Calculated properties

Crystal  Symmetry  System  Theory  Result  experiment
SnZnSe2  P3m1  -  r2SCAN+D3(BJ)  stiffness matrix element C33 28.93 GPa; stiffness matrix element C44 8.69 GPa; VRH Poisson's ratio 0.286  -
alpha-AgGaO$_2$  R$\bar{3}$m, No. 166  -  r2SCANh  stiffness matrix element C33 465 GPa; stiffness matrix element C44 12.3 GPa; stiffness matrix element C66 85.1 GPa  -
B1 SrO  -  -  vdW-DF3-opt2  stiffness matrix element C33 186 GPa; stiffness matrix element C44 53.9 GPa; stiffness matrix element C66 53.9 GPa  C44 59.5 GPa (single crystal, 200 K)
Cu2TeI6  R-3  -  HSE06+D3(BJ)  stiffness matrix element C33 27.24 GPa; stiffness matrix element C44 7.67 GPa; max. Γ phonon freq. (computed cell) 179.1 cm-1; VRH Poisson's ratio 0.276  -
antifluorite Li$_2$O  -  -  r2SCAN+D3  stiffness matrix element C33 228 GPa; stiffness matrix element C44 69.9 GPa; stiffness matrix element C66 69.9 GPa  C44 59 GPa (300 K, inelastic neutron scattering)
ZnTe  R3m, No. 160  -  r²SCAN  stiffness matrix element C33 99.29 GPa; stiffness matrix element C44 20.96 GPa; VRH Poisson's ratio 0.284; v$_L$ (polycrystal) 3.844 km s⁻¹; v$_t$ (polycrystal) 2.109 km s⁻¹; θ$_D$ from the mean sound velocity 229.0 K  ZnTe (F-43m): Poisson's ratio 0.3, longitudinal speed of sound 3.8 km/s (298 K); ZnTe (cubic, F-43m): Debye temperature 225 K (single crystal)
B1 CaSe  -  -  vdW-DF3-opt2  stiffness matrix element C33 121 GPa; stiffness matrix element C44 27.8 GPa; stiffness matrix element C66 27.8 GPa  -
Ga$_2$SnTe  I$\bar{4}$2d, No. 122  -  GGA-PBEsol  stiffness matrix element C33 65.23 GPa; stiffness matrix element C44 29.89 GPa; VRH Poisson's ratio 0.268  -
VMo$_7$  P4/mmm, No. 123  -  HSE06  stiffness matrix element C33 524.5 GPa; stiffness matrix element C44 107.5 GPa; VRH Poisson's ratio 0.298; v$_L$ (polycrystal) 6.781 km s⁻¹; v$_t$ (polycrystal) 3.640 km s⁻¹; θ$_D$ from the mean sound velocity 489.6 K  -
RbAgC$_2$  P4$_2$/mmc, No. 131  in the CsAgC$_2$ lattice  r²SCAN  stiffness matrix element C33 9.71 GPa; stiffness matrix element C44 2.39 GPa; VRH Poisson's ratio 0.275  -
Hf$_4$MoGa  P4/mcc, No. 124  -  r²SCAN  stiffness matrix element C33 181.7 GPa; stiffness matrix element C44 60.49 GPa; VRH Poisson's ratio 0.341; v$_L$ (polycrystal) 3.942 km s⁻¹; v$_t$ (polycrystal) 1.935 km s⁻¹; θ$_D$ from the mean sound velocity 238.5 K  -
rocksalt RbBr  Fm$\bar{3}$m, No. 225  -  MS2  stiffness matrix element C33 33.2 GPa; stiffness matrix element C44 4.1 GPa; stiffness matrix element C66 4.1 GPa  C44 3.9 GPa (single crystal, 298 K, adiabatic)